| formula | space group | system | measured | method | remark | result |
|---|---|---|---|---|---|---|
| Bi3InS6 | P21/m | - | - | r²SCAN+rVV10 | - | K0 36 GPa |
| film of Pt(111) (Fm-3m) on LiTa3O8(110) (C2/c) | - | - | - | r²SCAN+rVV10 with HSE06 band edges | this method failed a lab check: a barrier's change between two metals on one substrate | electron barrier height 0.844 eV; hole barrier height 4.06 eV |
| Pb2ZrTiO6 | R3m | molybdenum atom occupying a titanium lattice site (MoTi) | - | DD-RSH-CAM | - | zero-phonon energy for hole capture at a centre of charge +1 2.20 eV; Franck–Condon shift for hole capture at charge +1 1.10 eV; mean energy of the phonons coupled to hole capture by a centre of charge +1 81 meV; classical energy barrier for hole capture by multiphonon emission at charge +1 0.27 eV; emission maximum assuming radiative hole capture by a center of charge +1 1.10 eV; FWHM at 300 K of the luminescence from hole capture by a centre of charge +1 0.73 eV |
| InAlAs2 | R3m | p-type carriers | - | r²SCAN + spin-orbit coupling | - | peak τ-scaled power factor σS²/τ at 300 K under the constraint abs(S) ≥ 100 μV K⁻¹ 5.3 ×10¹⁰ W/(m K² s); peak τ-scaled power factor σS²/τ at 600 K under the constraint abs(S) ≥ 100 μV K⁻¹ 21 ×10¹⁰ W/(m K² s) |
| HfO2 | Pmn21 | (100) surface, 6.8 Å film | HfO2 (phase not stated): surface electron affinity = 2.7 eV | HSE06 | - | conduction band minimum below the vacuum level 1.66 eV |
| Sr3(BO3)2 | R-3c | p-type carriers | - | r²SCAN + spin-orbit coupling | - | S (300 K, doping 1e+18 cm⁻³) 706 μV/K; S (300 K, doping 1e+19 cm⁻³) 508 μV/K; S (300 K, doping 1e+20 cm⁻³) 311 μV/K; S (300 K, doping 1e+21 cm⁻³) 130 μV/K |
| (001)-oriented Sc3C2 surface | Fddd | - | - | PBEsol | - | γ_surf 1.44 J/m^2 |
| P4/nmm LiOH(001) on Fm-3m Na2Te(110) | - | - | - | r²SCAN+rVV10 with HSE06 band edges | - | valence-band offset (film minus the substrate) -2.49 eV; conduction-band offset (film minus the substrate) 0.975 eV |
| GeSe(100) (Pnma)/Si3N4(10-10) (P63/m) heterojunction | - | - | - | r²SCAN+rVV10 with HSE06 band edges | - | valence-band offset (film minus the substrate) 1.67 eV; conduction-band offset (film minus the substrate) -2.79 eV |
| NaCu3Ti2Ta2O12 | Pn-3 | - | - | r2SCAN | - | shear modulus 109 GPa; Young's modulus of elasticity 283 GPa |
| rock-salt SnTe | Fm-3m | - | band gap = 0.2 eV | HSE06+D3 | - | computed electronic band gap 0.00 eV |
| Sr5TaN5 | Pbcm | - | - | r2SCAN | - | ΔE_hull 0.0 meV per atom; E_coh 4.85 eV atom⁻¹; density 5.44 g/cm^3; SOC-corrected formation energy -1.134 eV atom⁻¹ |
| Ba2In2O5 | C2/m | - | - | r2SCAN | - | mean on-site interatomic force constant (IFC) for Ba 101 N/m; mean on-site interatomic force constant (IFC) for In 270 N/m; mean on-site interatomic force constant (IFC) for O 137 N/m |
| crystalline Ta3Ir on amorphous Al2O3 with 2 O/nm² between them | - | - | - | r²SCAN with HSE06 band edges | a learned potential made the glass; doubtful | hole barrier height 4.066 eV |
| TaNb2Si6 | C222 | - | - | r2SCAN | - | imaginary part of the dielectric constant due to interband transitions at 0.5 eV 39; imaginary part of the dielectric constant due to interband transitions at 0.75 eV 12; imaginary part of the dielectric constant due to interband transitions at 1 eV 10; imaginary part of the dielectric constant due to interband transitions at 1.25 eV 13; imaginary part of the dielectric constant due to interband transitions at 1.5 eV 17; imaginary part of the dielectric constant due to interband transitions at 2 eV 16 |
| BaInAsO | Pmc21 | holes | - | HSE06 + spin-orbit coupling | - | S (300 K, doping 1e+18 cm⁻³) 497 μV/K; S (300 K, doping 1e+19 cm⁻³) 302 μV/K; S (300 K, doping 1e+20 cm⁻³) 133 μV/K; S (300 K, doping 1e+21 cm⁻³) 29 μV/K |
| Hf3NiRh2Ga2Al | Amm2 | - | - | r2SCAN | - | 5d-projected local density of states at the Fermi level per eV per hafnium atom 0.59; 3d-projected local density of states at the Fermi level per eV per nickel atom 0.42; 4d-projected local density of states at the Fermi level per eV per rhodium atom 0.48; 4s-projected local density of states at the Fermi level per eV per gallium atom 0.022; 4p-projected local density of states at the Fermi level per eV per gallium atom 0.41; 3p-projected local density of states at the Fermi level per eV per aluminum atom 0.43 |
| La3Si | Pnma | - | - | r2SCAN | - | shortest La–Si bond length 3.14 Å |
| In2Te | P-3m1 | - | - | r²SCAN+rVV10 | - | shear modulus 18 GPa; Young's modulus of elasticity 45 GPa |
| CsNa2PuF6 | R3 | - | - | r2SCAN | - | saturation magnetization 0.34 T |
| Cs3BiSe3 | P213 | - | - | r2SCAN | - | formation energy from the elements -1.15 eV atom⁻¹ |
| Sr5MnFe4O10 | Fmmm | - | - | r²SCAN+U | - | electron band mass 0.37 m₀ |
| Ca4CdF10 | R-3m | - | - | r2SCAN | - | shortest Cd–F bond length 2.33 Å; shortest Ca–F bond length 2.35 Å |
| Sb2SeS2 | Pnma | selenium vacancy (VSe) | - | r²SCAN+rVV10 with HSE06 band edges | further charges may be stable; By its imaginary polar vibration the perfect crystal would distort at 0 K, and these numbers are for the undistorted form | ε(0/2+) − Ev 0.17 eV; Ec − ε(0/2+) 0.57 eV |
| Ba3Nb2O5S2 | I4/mmm | - | - | r2SCAN | - | Ba 5p orbital occupancy per atom 5.9; EF-referenced center of mass of the occupied Ba 5p partial DOS -13.33 eV; Nb 4d orbital occupancy per atom 3.0; EF-referenced center of mass of the occupied Nb 4d partial DOS -4.55 eV; O 2p orbital occupancy per atom 5.0; EF-referenced center of mass of the occupied O 2p partial DOS -5.40 eV |
| UAsS | P4/nmm | (100) surface, 9.5 Å film | - | HISS | - | total magnetic moment per atom 0.83 μB/atom |
| CaPuO2I | P21/m | - | - | r²SCAN+U | - | ΔE_hull 9 meV per atom; density 6.32 g/cm^3 |
| a-Te0.61Si0.22In0.17 | - | - | - | r²SCAN+rVV10 | a learned potential made the glass | constant-volume specific heat (harmonic approximation, 500 K) 0.236 J/(g K); constant-volume specific heat (harmonic approximation, 600 K) 0.237 J/(g K) |
| CuRuF6 | P-1 | - | - | r²SCAN+U | - | saturation magnetization 0.35 T |
| Ta4FeGa | P4/mcc | - | - | r2SCAN | - | K0 201 GPa |
| (0001)-oriented hexagonal YSi2 surface | - | top layer a half layer of Si, then Y | - | r2SCAN | - | mean in-plane tensile surface stress 1.6 N/m |
| Pd2CuIn | P4/mmm | (110) in-plane biaxial strain of -2% | - | r2SCAN | - | out-of-plane strain ε⊥ for the (110) orientation 2.186 % |